First-principles data

According to r2SCAN, CoSb3 [Im-3] has a formation energy from the elements of -0.14 eV per atom. In the lab, it shows a formation enthalpy of -66 kJ/mol (298 K, thermochemical tables).
At the r2SCAN+rVV10 level, C24H16Cl4I2N4O4Ru2 [P-1] shows a formation energy from the elements of -0.25 eV per atom.
According to r2SCAN, Ni7PdSi8 [P-1] has a formation energy from the elements of -0.46 eV per atom.
According to r2SCAN, K3Br2ClF6 [C2/m] has a formation energy from the elements of -1.89 eV per atom.
At the rVV10 level, fluorite ThO2 shows a formation energy from the elements of -4.12 eV per atom. In the lab, it shows a formation enthalpy of -293.2 kcal/mol (face-centered cubic, 298 K).
At the r2SCAN level, ZrTiPdAu [P4mm] shows a formation energy from the elements of -0.56 eV per atom.
At the r2SCAN level, DyRhGe2 [Immm] shows a formation energy from the elements of -0.90 eV per atom.
At the SCAN+rVV10 level, SrZn2P [I-4m2] (remark: doubtful: it includes the strain energy of another functional's geometry) shows a formation energy from the elements of -0.47 eV per atom.
At the PBEsol level, Sr2OPo [P4/nmm] shows a formation energy from the elements of -2.17 eV per atom.
At the r2SCAN+U level, BiNiO3 [R3] shows a formation energy from the elements of -1.18 eV per atom.
At the r2SCAN+rVV10 level, RbBaNbSe4 [P21/m] shows a formation energy from the elements of -1.52 eV per atom.
At the r2SCAN+rVV10 level, AgBiGeTe3 [P21/m] shows a formation energy from the elements of -0.07 eV per atom.
At the PET-OMat-S (machine-learned potential) level, Mg4NiTl [I422] shows a formation energy from the elements of -0.01 eV per atom.
According to r2SCAN, KSr3PtO6 [R-3c] has a formation energy from the elements of -2.15 eV per atom.
According to PBEsol, Hf2CoNiSi4 [Pm] has a formation energy from the elements of -0.71 eV per atom.
According to PBEsol, AlNbO4 [P2/c] has a formation energy from the elements of -2.94 eV per atom.